Computed values

crystal  space group  system  experiment  method  remark  result
indium phosphate (InPO4)  I-4, No. 82  -  -  WC  -  lowest zone-center optical phonon frequency (negative if imaginary) 99.56 cm-1
Au6 Mo1 Zn1  P4/mmm, No. 123  -  -  DFT (PBEsol)  -  lowest zone-center optical phonon frequency (negative if imaginary) 54.79 cm-1
Ag1 Ir1 Ti4  P4/mmm, No. 123  at 4 GPa  -  r2SCAN meta-GGA  -  lowest zone-center optical phonon frequency (negative if imaginary) 90.59 cm-1
C5 Ge1 Si6  P31m, No. 157  [1-100]–[0001] shear strain: +4.5%  -  HSE06 hybrid DFT  -  lowest zone-center optical phonon frequency (negative if imaginary) 188.1 cm-1
Al1 K1 Mg2 Te4  I-42m, No. 121  -  -  SevenNet-0 (machine-learned potential)  doubtful: it relaxed to a cell whose proportions differ from the given one's by over 8%  lowest zone-center optical phonon frequency (negative if imaginary) 30.12 cm-1
K1 O2 Tl1  P-3m1, No. 164  -  -  SevenNet-0 (machine-learned potential)  -  lowest zone-center optical phonon frequency (negative if imaginary) 55.61 cm-1
ordered Sn0.6Ge0.4  Imm2, No. 44  at 1 GPa  -  DFT (PBEsol)  -  lowest zone-center optical phonon frequency (negative if imaginary) 32.76 cm-1
Al1 Na1 S2  R-3m, No. 166  lattice fixed to that of AgAlS2  -  r2SCAN+D4  -  lowest zone-center optical phonon frequency (negative if imaginary) -160.1 cm-1; relative permittivity ε_r (electronic contribution, averaged over directions) 4.761; polarization-averaged long-wavelength refractive index 2.182; optical birefringence (extraordinary minus ordinary) -0.192
Gd1 In1 Pd2  Fm-3m, No. 225  (001)-plane biaxial strain: -1%  -  r2SCAN meta-GGA  -  lowest zone-center optical phonon frequency (negative if imaginary) 70.79 cm-1
O6 Pb1 Sr1 W1  P312, No. 149  -  -  PET-OMat-S (machine-learned potential)  -  lowest zone-center optical phonon frequency (negative if imaginary) 50.54 cm-1
ordered HfPtGe0.5Sn0.5  R3m, No. 160  -  -  DFT (PBEsol)  -  lowest zone-center optical phonon frequency (negative if imaginary) 74.73 cm-1; relative permittivity ε_r (electronic contribution, averaged over directions) 16.70; polarization-averaged long-wavelength refractive index 4.087
ordered chalcopyrite zinc tin phosphide  -  uniaxially strained by -3% along [110]  unstrained ZnSnP2 (I-42d): thermal conductivity = 4.2 W/(m K) (polycrystal, 300 K, flash thermal diffusivity)  DFT (PBEsol)  -  lowest zone-center optical phonon frequency (negative if imaginary) 77.80 cm-1; average lattice thermal conductivity at 300 K 38.14 W/(m K); κ_ph(300 K) perpendicular to the c axis 37.02 W/(m K); κ_L,c(300 K) 40.38 W/(m K); average lattice thermal conductivity of the isotopically pure crystal at 300 K 44.16 W/(m K)
C6 Ta3 Ti1 V2  P4mm, No. 99  -  -  PET-OMat-S (machine-learned potential)  -  lowest zone-center optical phonon frequency (negative if imaginary) 90.47 cm-1
ordered PbS0.25Se0.25Te0.5  P3m1, No. 156  lattice fixed to that of Hg4SSeTe2  -  r2SCAN meta-GGA  -  lowest zone-center optical phonon frequency (negative if imaginary) -39.45 cm-1
Au1 In1 Pt2  P4/mmm, No. 123  -  -  DFT-LDA  -  lowest zone-center optical phonon frequency (negative if imaginary) 96.94 cm-1
Hf2S  P63/mmc  -1.2% biaxial strain in the (10-10) plane  -  r2SCAN meta-GGA  -  lowest zone-center optical phonon frequency (negative if imaginary) 79.75 cm-1